First-principles data

r2SCAN meta-GGA run on Zr3VBeB7 in P3m1 finished: intrinsic resistivity at 300 K = 10 μΩ cm
r2SCAN meta-GGA run on MnP-type PdGe finished: intrinsic resistivity at 300 K = 15 μΩ cm; vs experimental value: PdGe (Pnma): resistivity 30 μΩ cm (film, 295 K)
r2SCAN meta-GGA run on Hf2CS in R3m, rhombohedral (remark: doubtful) finished: intrinsic resistivity at 300 K = 36 μΩ cm
DFT (PBEsol) run on Lu3Zr in Pm-3m, cubic finished: intrinsic resistivity at 300 K = 57 μΩ cm
r2SCAN meta-GGA run on Mg3B2O2 in R-3m, rhombohedral finished: intrinsic resistivity at 300 K = 46 μΩ cm
DFT (PBEsol) run on TiCu2Ga in Fm-3m, cubic finished: intrinsic resistivity at 300 K = 19 μΩ cm
DFT (PBEsol) run on CaAuSi in P4/nmm, tetragonal, fixed CaRhSi cell finished: intrinsic resistivity at 300 K = 44 μΩ cm
DFT (PBEsol) run on TaZn3 in P-6m2, hexagonal finished: intrinsic resistivity at 300 K = 29 μΩ cm
DFT (PBEsol) run on Ca2ZnAl in Cmcm, orthorhombic finished: intrinsic resistivity at 300 K = 31 μΩ cm
r2SCAN meta-GGA run on YNi2P2 in P-3m1, trigonal finished: intrinsic resistivity at 300 K = 19 μΩ cm
PBEsol+SOC run on BaAuGa in P213, cubic finished: intrinsic resistivity at 300 K = 84 μΩ cm